Calculated properties

Task: estimate the HSE06 result for PbTh3O8 (I-43m).
Answer: theoretical Eg^dir 2.82 eV

Task: estimate the HSE06 result for C4H2N4S4 (C2/c).
Answer: theoretical Eg^dir 4.35 eV and theoretical band gap in the presence of spin-orbit coupling 4.33 eV

Task: estimate the HSE06 result for BaSe2S (P-421m).
Answer: theoretical Eg^dir 2.02 eV and theoretical band gap in the presence of spin-orbit coupling 1.86 eV

Q: What does HSE06 give for AsS (Pbcn)?
A: The theoretical Eg^dir is 1.21 eV and the theoretical band gap in the presence of spin-orbit coupling is 1.20 eV.
In experiments on AsS (realgar, P21/c), the band gap is 2.5 eV.

Task: estimate the HSE06 result for tetragonal PbO.
Answer: theoretical Eg^dir 3.23 eV
In the lab, it shows a smallest direct gap of 2.84 eV (300 K, optical absorption).

Task: estimate the HSE06 result for Sr4Mg8In3Ga3Al2N16 (Pm).
Answer: theoretical Eg^dir 2.57 eV

Task: estimate the PBE+U result for siderite (FeCO3) (R-3c).
Answer: theoretical Eg^dir 3.26 eV

Q: What does HSE06 give for CsSr2TaO5 (Immm)?
A: The theoretical Eg^dir is 5.03 eV, the theoretical band gap in the presence of spin-orbit coupling is 4.88 eV and the theoretical lowest direct energy gap with spin–orbit effects is 4.96 eV.

Task: estimate the HSE06 result for K2NaInBr4 (P2/m).
Answer: theoretical Eg^dir 3.76 eV and theoretical band gap in the presence of spin-orbit coupling 3.60 eV

Q: What does HSE06 give for Ba3Hf2TaNbO12 (R3m)?
A: The theoretical Eg^dir is 3.88 eV, the ρ is 7.55 g/cm³ and the energy relative to competing phases is 35 meV per atom.

Q: What does r²SCAN+rVV10 give for Rb2UO2S2 (C2/m)?
A: The theoretical Eg^dir is 1.71 eV and the theoretical band gap in the presence of spin-orbit coupling is 1.36 eV.

Q: What does HSE06 give for CaAgO2 (Cmce)?
A: The theoretical Eg^dir is 0.71 eV and the theoretical band gap in the presence of spin-orbit coupling is 0.50 eV.

Q: What does HSE06 give for C21H14ClFO2 (P-1)?
A: The theoretical Eg^dir is 3.17 eV and the theoretical band gap in the presence of spin-orbit coupling is 3.17 eV.

Q: What does HSE06 give for NaCl-type CaTe?
A: The theoretical Eg^dir is 3.51 eV and the theoretical band gap in the presence of spin-orbit coupling is 1.98 eV.
Measurements on it find an optical gap of 4.1 eV.

Q: What does HSE06 give for NpH2Br (R-3m)?
A: The theoretical Eg^dir is 2.75 eV.

Q: What does HSE06 give for LaNpO5 (C2/c)?
A: The theoretical Eg^dir is 3.07 eV, the theoretical band gap in the presence of spin-orbit coupling is 2.62 eV and the theoretical lowest direct energy gap with spin–orbit effects is 2.62 eV.

Q: What does HSE06 give for Nd(SH)2Cl (P21/m) (remark: 4f levels left out)?
A: The theoretical Eg^dir is 3.59 eV.

Task: estimate the r²SCAN+U result for Rb4Fe2O5 (C2/c).
Answer: theoretical Eg^dir 2.95 eV

Task: estimate the r²SCAN+rVV10 result for C17H13ClN2O (P-1).
Answer: theoretical Eg^dir 2.65 eV

Task: estimate the HSE06 result for K2AgP (Cmcm).
Answer: theoretical Eg^dir 1.95 eV and theoretical band gap in the presence of spin-orbit coupling 1.82 eV

Task: estimate the G₀W₀@HSE06 result for Ba2YGaTe5 (Cmc21) (at the r2SCAN+rVV10 geometry).
Answer: theoretical Eg^dir 1.63 eV
In experiments on it, the band gap is 1.08 eV (powder, diffuse reflectance).

Q: What does HSE06 give for C17H13F4NOS (P-1)?
A: The theoretical Eg^dir is 3.89 eV and the theoretical band gap in the presence of spin-orbit coupling is 3.83 eV.

Q: What does HSE06 give for NaSr2NpTe4 (P2/m)?
A: The theoretical Eg^dir is 1.55 eV.

Task: estimate the GW (G₀W₀@r²SCAN) result for ordered Hf0.5Zr0.5O2 (P-1).
Answer: theoretical Eg^dir 5.87 eV, Z factor at the valence band edge 0.77, CBM quasiparticle weight Z 0.82, theoretical band gap in the presence of spin-orbit coupling 5.81 eV and theoretical lowest direct energy gap with spin–orbit effects 5.87 eV